Calculated properties

r²SCAN+rVV10 predicts that ScAsTe3 (C2/m) has a calculated bandgap of 0.26 eV.
DFT-HSE06 gives AuPd₈Sn₂ (110) (No. 12) (7.8 Å thin film) a calculated bandgap of 0.00 eV.
DFT-r2SCAN predicts that BiInO₆SbSc (No. 146) (at p = 6 GPa) has a calculated bandgap of 3.05 eV.
r²SCAN+D3(BJ) predicts that Se₃TeZr₂ (No. 12) (uniaxial strain ∥ [010]: +1.5%, transverse dimensions constant) has a calculated bandgap of 0.26 eV.
DSH predicts that Rb6H4ClF (C2/m) (on the lattice of K6H4ClF) has a calculated bandgap of 6.35 eV.
DFT-r2SCAN predicts that La₂LuO₆Sc (112̄0) (No. 187) (5.6 Å thin film) has a calculated bandgap of 3.02 eV.
HSE06+D3 predicts that AgAlPo₂ (No. 122) (remark: without spin-orbit coupling) has a calculated bandgap of 0.72 eV.
DFT-r2SCAN predicts that Au6Si (R-3m) has a calculated bandgap of 0.00 eV.
r²SCAN+D3(BJ) gives PtSSe₃Ti (No. 6) a calculated bandgap of 0.24 eV.
DFT-HSE06 gives BiH₂NpO₆ (No. 2) a calculated bandgap of 2.45 eV.
DFT-r2SCAN predicts that AlCr₅ (No. 65) has a calculated bandgap of 0.00 eV.
DFT-HSE06 predicts that As₆BaO₂₄Zr₄ (No. 148) has a calculated bandgap of 6.47 eV.
DFT-HSE06 gives AsNdOZn (No. 166) (remark: 4f levels left out) a calculated bandgap of 1.24 eV. As measured, AsNdOZn (P4/nmm) has a band gap of 1.9 eV (optical).
DFT-r2SCAN predicts that SeSnTe (110) (No. 12) (11.4 Å thin film) has a calculated bandgap of 0.00 eV.
DFT-r2SCAN gives Fe₂In₅Zr₄ (No. 10) a calculated bandgap of 0.00 eV.
DD-r²SCANH predicts that FPSrZn (No. 129) has a calculated bandgap of 1.99 eV.
optB88-vdW predicts that GePd₇ (No. 225) (+2.4% biaxial strain in (001), no Poisson relaxation) has a calculated bandgap of 0.00 eV.
TASK gives AlNbO₄ (No. 119) (under biaxial strain of +1% in the (001) plane) a calculated bandgap of 2.52 eV.
DFT-r2SCAN gives O₁₂Rh₂Y₅ (No. 12) a calculated bandgap of 0.00 eV.
r²SCAN+U+rVV10 gives Bi₂NiO₅ (No. 33) a calculated bandgap of 0.42 eV.
CAM-B3LYP+SOC gives N₂O₂Pt (No. 166) (at p = 2 GPa) a calculated bandgap of 6.71 eV.
DFT-HSE06 predicts that CdInPt (No. 216) has a calculated bandgap of 0.00 eV.
r²SCAN+rVV10 gives I₃Y₂ (No. 12) a calculated bandgap of 0.64 eV.
HSE06+D3(BJ) predicts that Se₅Sn₃Te (No. 146) has a calculated bandgap of 0.94 eV.